First-principles data

natrotantite (Na$_{2}$Ta$_{4}$O$_{11}$) (geometry: r2SCAN) was studied in hybrid DFT (HSE06), where its calculated band gap E$_{g}$ equals 5.05 eV. In experiments on it, the band gap is 4.3 eV (powder).
Within hybrid DFT (HSE06), TlPbTa$_{3}$TeO$_{10}$F$_{2}$ (P2$_{1}$2$_{1}$2$_{1}$) is found to have a calculated smallest direct band-gap energy E$_{g}$,dir of 4.76 eV.
Within r2SCAN+rVV10, Tl3La3US8 (R-3m) is found to have a total magnetic moment per atom of 0.00 μB/atom.
Rb3Pm2TmSe6 (C2/m) was studied in r2SCAN+rVV10 shifted to the HSE06 gap (remark: 4f levels left out), where its optical absorption edge at 1 μm⁻¹ (direct transitions only) equals 3.35 eV, its calculated onset energy in excess of the band gap E$_{g}$ equals 0.68 eV, its optical absorption edge at 10 μm⁻¹ (direct transitions only) equals 3.46 eV, its α$_{dir}$(589 nm) equals 0.00 per μm and its photovoltaic efficiency limit of a 0.5 μm film from direct optical transitions equals 1.6 %.
Within hybrid DFT (HSE06), YbCoGaO$_{4}$ (R3m) is found to have a size of the largest magnetic moment inside any cobalt atomic sphere of 2.53 μB and a size of the largest magnetic moment inside any ytterbium atomic sphere of 0.97 μB.
Within DFT (PBEsol), dibarium germanate (I4/mmm) (lattice parameters set to Ba$_{2}$SnO$_{4}$ values) is found to have a calculated lowest direct band-gap energy E$_{dir}$ of 2.408 eV.
LaTiSbO6 (P312) was studied in DFT (r2SCAN) (remark: signs depend on the cell's orientation), where its electronic contribution to the Pockels coefficient r$_{22}$ equals -0.29 pm/V and its electronic contribution to the Pockels coefficient r$_{41}$ equals 0.00 pm/V.
Within PET-OMAD-S (machine-learned potential), Pb$_{3}$Si$_{6}$C (Imm2) is found to have a ΔE$_{f}$ of 0.56 eV atom⁻¹.